Computed values

AsTeS2 (space group P1) / HSE06 / electronic permittivity 7.00 / refractive index 2.65 / birefringence 0.613 / reflectance below the gap 0.204 / electronic polarisability 18.5 Å³ per formula unit
CuCoCrF6 (space group #163) / HSE06 / electronic permittivity 2.83 / refractive index 1.68 / birefringence 0.056 / reflectance below the gap 0.065 / electronic polarisability 9.68 Å³ per formula unit
α-calcium metasilicate (space group #15) / HSE06 / electronic permittivity 2.63 / refractive index 1.62 / birefringence 0.039 / reflectance below the gap 0.056 / electronic polarisability 5.55 Å³ per formula unit; vs lab value: CaSiO3 (amorphous): refractive index = 1.628 (at 589 nm, glass); CaSiO3 (wollastonite, P-1): size of the birefringence = 0.014 (at 589 nm, gamma minus alpha)
Ca2VO4Cl (space group #57) / HSE06 / electronic permittivity 3.21 / refractive index 1.79 / birefringence 0.028 / reflectance below the gap 0.081 / electronic polarisability 12.5 Å³ per formula unit
BeSnP2 (space group #122) / r2SCAN / electronic permittivity 9.81 / ionic permittivity 1.95 / refractive index 3.13 / birefringence 0.091 / reflectance below the gap 0.266 / electronic polarisability 14.2 Å³ per formula unit
perovskite yttrium scandate / HSE06 / electronic permittivity 4.07 / refractive index 2.02 / birefringence 0.046 / reflectance below the gap 0.114 / electronic polarisability 7.40 Å³ per formula unit
monoclinic lutetium oxide (space group #12) / r2SCAN / electronic permittivity 4.15 / ionic permittivity 15.8 / refractive index 2.04 / birefringence 0.044 / reflectance below the gap 0.116 / electronic polarisability 7.85 Å³ per formula unit; vs lab value: refractive index = 1.99 (B-type, at 589 nm, only one index listed); Lu2O3 (Ia-3): electronic permittivity = 4
KDy(CO3)2 (space group #15) / HSE06 / electronic permittivity 2.60 / refractive index 1.61 / birefringence 0.119 / reflectance below the gap 0.055 / electronic polarisability 10.8 Å³ per formula unit
Cd2GeSiP4 (space group #82) / HSE06 / electronic permittivity 9.43 / refractive index 3.07 / birefringence 0.017 / reflectance below the gap 0.259 / electronic polarisability 30.8 Å³ per formula unit
HfZrRh2Sb2 (space group #160) / HSE06 / electronic permittivity 14.0 / refractive index 3.74 / birefringence 0.000 / reflectance below the gap 0.334 / electronic polarisability 24.0 Å³ per formula unit
Ba2(BO3)Br (space group #164) / HSE06 / electronic permittivity 2.99 / refractive index 1.73 / birefringence 0.037 / reflectance below the gap 0.071 / electronic polarisability 14.0 Å³ per formula unit
La2Hf2O5S2 (space group #139) / r2SCAN / electronic permittivity 4.85 / ionic permittivity 10.2 / refractive index 2.20 / birefringence 0.075 / reflectance below the gap 0.141 / electronic polarisability 26.2 Å³ per formula unit
zincblende cadmium oxide / HSE06 / electronic permittivity 4.87 / refractive index 2.21 / birefringence 0.000 / reflectance below the gap 0.141 / electronic polarisability 4.38 Å³ per formula unit; vs lab value: CdO (Fm-3m): refractive index = 2.49 (at 671 nm, lithium light); CdO (cubic, Fm-3m): electronic permittivity = 5.3
CuMg2GaS4 (space group #121) / B3LYP / electronic permittivity 4.77 / lowest optical vibration at Γ 81 cm⁻¹ / highest vibration at Γ, with the longitudinal shift 413 cm⁻¹
LiMgVO4 (space group #63) / HSE06+D3 / electronic permittivity 3.31
paraelectric antimony sulfoiodide / HSE06+D3 / electronic permittivity 9.67; vs lab value: SbSI (phase not stated): electronic permittivity = 10 (along c, 295 K)
LaMoO4 (space group #15) / PBEsol+U / electronic permittivity 5.43 / ionic permittivity 18.2 / refractive index 2.33 / birefringence 0.147 / reflectance below the gap 0.159 / electronic polarisability 11.5 Å³ per formula unit
MgAl2SiN4 (space group #4) / r2SCAN / electronic permittivity 4.17 / lowest optical vibration at Γ 224 cm⁻¹ / highest vibration at Γ, with the longitudinal shift 997 cm⁻¹ / mean frequency of the polar vibrations 598 cm⁻¹
olivine-type Mg2GeS4 / r2SCAN / electronic permittivity 4.92 / ionic permittivity 4.41 / refractive index 2.22 / birefringence 0.144 / reflectance below the gap 0.143 / electronic polarisability 19.5 Å³ per formula unit
Ba3In2O5Se (space group P4/mmm) / r2SCAN / electronic permittivity 4.78 / ionic permittivity 27.3 / refractive index 2.19 / birefringence 0.024 / reflectance below the gap 0.139 / electronic polarisability 27.8 Å³ per formula unit
BaYAgSe3 (space group #63) / HSE06 / electronic permittivity 6.33 / refractive index 2.52 / birefringence 0.121 / reflectance below the gap 0.186 / electronic polarisability 24.4 Å³ per formula unit
trippkeite copper(II) metaarsenite / r2SCAN and HSE06 / electronic permittivity 3.58 / ionic permittivity 3.63 / refractive index 1.89 / birefringence 0.201 / reflectance below the gap 0.095 / electronic polarisability 11.5 Å³ per formula unit; vs lab value: refractive index = 2.12 (along c, mineral optics in visible light)
BaNd2Ti3O10 (space group P21/m) / HSE06 (remark: it relaxed far from the starting structure) / electronic permittivity 4.48
La3ScO6 (space group R-3) / HSE06 / electronic permittivity 3.82 / refractive index 1.95 / birefringence 0.032 / reflectance below the gap 0.104 / electronic polarisability 19.1 Å³ per formula unit
orthorhombic yttrium fluoride / r2SCAN / electronic permittivity 2.57 / ionic permittivity 8.33 / refractive index 1.60 / birefringence 0.039 / reflectance below the gap 0.054 / electronic polarisability 3.92 Å³ per formula unit; vs lab value: electronic permittivity = 2.453 (along c, 295 K, polarized infrared reflectance), refractive index = 1.46 (at 2500 nm)
Ba3CrO5 (space group I4/mcm) / PBEsol+U (remark: has imaginary modes) / electronic permittivity 4.68 / refractive index 2.16 / birefringence 0.085 / reflectance below the gap 0.135 / electronic polarisability 19.8 Å³ per formula unit / highest polar longitudinal frequency 741 cm-1
K3VO(CO3)(O2)2 (space group #8) / r2SCAN / electronic permittivity 2.55 / ionic permittivity 4.12 / refractive index 1.60 / birefringence 0.028 / reflectance below the gap 0.053 / electronic polarisability 15.6 Å³ per formula unit
BaAg2TiF8 (space group #10) / r2SCAN / electronic permittivity 2.75 / ionic permittivity 7.49 / refractive index 1.66 / birefringence 0.051 / reflectance below the gap 0.062 / electronic polarisability 16.6 Å³ per formula unit
scandium oxysulfide (space group #194) / r2SCAN / electronic permittivity 5.81 / ionic permittivity 10.9 / refractive index 2.41 / birefringence 0.001 / reflectance below the gap 0.171 / electronic polarisability 9.94 Å³ per formula unit
AlAs3O9 (space group #9) / r2SCAN / electronic permittivity 2.97 / ionic permittivity 3.85 / refractive index 1.72 / birefringence 0.018 / reflectance below the gap 0.071 / electronic polarisability 16.0 Å³ per formula unit
C14H24FeKN8 (space group I4/m) / r2SCAN+rVV10 and HSE06 / electronic permittivity 2.49 / ionic permittivity 1.62 / refractive index 1.58 / birefringence 0.004 / reflectance below the gap 0.050 / electronic polarisability 35.5 Å³ per formula unit
rankinite (tricalcium disilicate) / HSE06 / electronic permittivity 2.70 / refractive index 1.64 / birefringence 0.009 / reflectance below the gap 0.059 / electronic polarisability 13.9 Å³ per formula unit; vs lab value: refractive index = 1.644 (rankinite, at 589 nm, biaxial crystal), size of the birefringence = 0.009 (rankinite, single crystal, at 589 nm)